Q: What does r²SCAN give for KNaTl (Cmcm)?
A: The ρ is 4.11 g/cm³, the atomization energy per atom is 1.41 eV/atom and the N(EF) is 0.564 per eV per atom.

Task: estimate the r²SCAN result for rhombohedral Ba₂Cu₂Se (R3̄m).
Answer: ρ 5.43 g/cm³, decomposition energy ΔEd (compound minus competing phases) 93 meV atom⁻¹, atomization energy per atom 3.76 eV/atom and N(EF) 0.35 per eV per atom

Task: estimate the r²SCAN result for monoclinic ZnNi(CN)₂ (C2/c).
Answer: ρ 3.20 g/cm³ and atomization energy per atom 4.98 eV/atom

In experiments on VB2 (hexagonal, P6/mmm), the density is 5.07 g/cm³ (theoretical density) and the cohesive energy is 6.43 eV per atom (atomization energy from thermochemical data at 298 K).
Q: What does r²SCAN give for AlB2-type VB₂ (P6/mmm) (NSP calculation)?
A: The ρ is 5.18 g/cm³, the atomization energy per atom is 6.46 eV/atom and the N(EF) is 0.39 per eV per atom.

Experiment gives Lu (P63/mmc) a density of 9.84 g/cm³ (α, hcp, 293 K) and a = 3.503 Å.
Q: What does PBEsol give for hexagonal Lu (P6₃/mmc)?
A: The ρ is 10.58 g/cm³, the mean distance to the closest neighbouring atom is 3.330 Å, the unit cell dimension a is 3.446 Å, the lattice parameter c is 5.341 Å and the mean distance d_avg of the 12 nearest atoms from the Lu site is 3.388 Å.

When BaPb3 (R-3m) is measured, the density is 9.62 g/cm³ (Mg3In type, single crystal, X-ray density, single-crystal X-ray diffraction).
Q: What does r²SCAN give for rhombohedral BaPb₃ (R3̄m)?
A: The ρ is 9.20 g/cm³, the atomization energy per atom is 3.12 eV/atom and the N(EF) is 0.49 per eV per atom.

Task: estimate the PBEsol result for monoclinic ordered Zn₀.₅Cd₀.₅Se (Cm).
Answer: ρ 5.528 g/cm³, mean distance to the closest neighbouring atom 2.493 Å, unit cell dimension a 15.30 Å, lattice constant b 4.128 Å, lattice parameter c 7.200 Å and β (conventional cell) 117.5 degrees

Q: What does PBE give for rhombohedral TmPt₂Al (R3̄m)?
A: The ρ is 13.64 g/cm³ and the N(EF) is 0.31 per eV per atom.